Computed values

When V$_3$Zn intermetallic [#223] is calculated with DFT-r2SCAN, the calculated density is 6.54 g cm⁻³, the decomposition energy ΔE$_d$ (compound minus competing phases) is 25 meV/atom and the N(E$_F$) is 1.12 per eV per atom.
We ran DFT-r2SCAN on C$_{12}$H$_{15}$ClN$_4$O$_3$ [#2] and found that its band gap E$_g$ neglecting spin-orbit coupling (r2SCAN) is 1.99 eV.
We ran rev-vdW-DF2 on Rb2SrCd2S4 [C2/m] (+2% biaxial strain in the (001) plane, other dimensions held) and found that its calculated bandgap energy is 1.5 eV.
We ran r2SCAN with HSE06 band edges on a substitutional Fe impurity at the Zr site in orthorhombic calcium zirconium oxide (in the growth that favours it most) and found that its defect formation energy ΔH$_D$,q (q = -1, E$_F$ = E$_V$) is 3.10 eV and its defect formation energy ΔH$_D$,q (q = -2, E$_F$ = E$_V$) is 7.25 eV.
We ran DFT-r2SCAN on the potassium platinum indium oxide K$_3$PtIn$_3$O$_8$ [#166] and found that its m$_h$ (∥ ab) is 1.9 m_e and its m$_h$* (∥ c) is 9.1 m_e.
When the lithium barium antimonide LiBaSb [#194] is calculated with DFT-r2SCAN, the band gap E$_g$ neglecting spin-orbit coupling (r2SCAN) is 1.07 eV.
When holmium orthovanadate [#88] is calculated with DFT-r2SCAN, the atomic volume is 12 Å³/atom. As measured, HoVO4 (I41/amd) has a volume of 13.30 Å³/atom (diffraction).
When BaLu2Te4 [Pnma] (at 300 K) is calculated with r2SCAN+rVV10, the lattice thermal conductivity along the a axis is 1.3 W/mK, the b-direction phonon thermal conductivity k$_{ph}$ is 2.6 W/mK and the phonon thermal conductivity parallel to c is 1.5 W/mK.
We ran Hartree-Fock on AgAuCdSiS$_4$ [#82] (remark: without LO-TO splitting) and found that its highest phonon wavenumber at q = 0 (without LO–TO splitting) is 528 cm-1.
We ran r2SCAN+SOC on electrons in K3V5O14 [P31m] and found that its peak thermoelectric power factor per relaxation time at room temperature is 18 ×10¹⁰ W/(m K² s), its peak thermoelectric power factor per relaxation time at 600 K is 26 ×10¹⁰ W/(m K² s) and its peak thermoelectric power factor per relaxation time at 900 K is 25 ×10¹⁰ W/(m K² s).
When Mg$_6$RhSn$_2$ intermetallic [#189] is calculated with DFT-r2SCAN, the elastic shear modulus is 24.4 GPa, the elastic modulus (E) is 63.7 GPa, the lateral contraction ratio ν is 0.31, the calculated density is 4.29 g cm⁻³, the inverse volume compressibility is 54.1 GPa and the A$_U$ is 0.55.
When the (011) surface of Yb$_3$Pd$_2$Ga$_9$ intermetallic [#71] (top layer a half layer of Ga, then Ga and Yb) is calculated with DFT-r2SCAN, the E$_{vac}$ − E$_F$ is 4.1 eV.